LaF3 (lanthanum fluoride) (space group Pmmn, no. 59) was studied in DFT-r2SCAN, where its electron density of states mass equals 6.0 m_e, its effective density of conduction states at 300 K equals 3.7e+20 per cm³, its distance to the next conduction band equals 0.18 eV, its hole mass equals 3.8 m_e, its hole density of states mass equals 5.7 m_e and its effective density of valence states at 300 K equals 3.4e+20 per cm³.
Within DFT-r2SCAN, VN (vanadium nitride) (space group P6_3/mmc, no. 194) is found to have a shear modulus of 83 GPa and a Young's modulus of 221 GPa. Experimentally, VN (NaCl type, Fm-3m) has a shear modulus of 142 GPa. Experimentally, VN (cubic, Fm-3m) has a Young's modulus of 380 GPa (298 K).
Within r²SCAN+rVV10, C9H10NO12Tb (space group P-1, no. 2) is found to have an electron mass within layers of 5.4 m_e, an electron density of states mass of 10 m_e, an effective density of conduction states at 300 K of 8.1e+20 per cm³, a distance to the next conduction band of 0.10 eV, a hole density of states mass of 22 m_e and an effective density of valence states at 300 K of 2.6e+21 per cm³.
Within r²SCAN+rVV10, NaCsO (space group P4/nmm, no. 129) is found to have a nearest neighbours (Na–O) of 2.35 Å and a nearest neighbours (Cs–O) of 3.06 Å.
TeSeO4 (space group Cc, no. 9) was studied in DFT-r2SCAN, where its volume equals 15.7 Å³ per atom. Experiment gives TeSeO4 (P1) a volume of 15.14 Å³/atom (diffraction).
Al2Au8Sc (space group C2/m, no. 12) was studied in DFT-r2SCAN, where its interband ε2 (0.5 eV) equals 92, its interband ε2 (0.75 eV) equals 66, its interband ε2 (1 eV) equals 51, its interband ε2 (1.25 eV) equals 39, its interband ε2 (1.5 eV) equals 33 and its interband ε2 (2 eV) equals 25.
Within DFT-r2SCAN, AgTaTi2 (space group P4/mmm, no. 123) is found to have a states at the Fermi level of 0.71 per eV per atom.
Within r²SCAN+rVV10, Pt2F7 (space group C2/c, no. 15) is found to have a density of 7.26 g/cm³ and a cohesive energy of 3.41 eV/atom.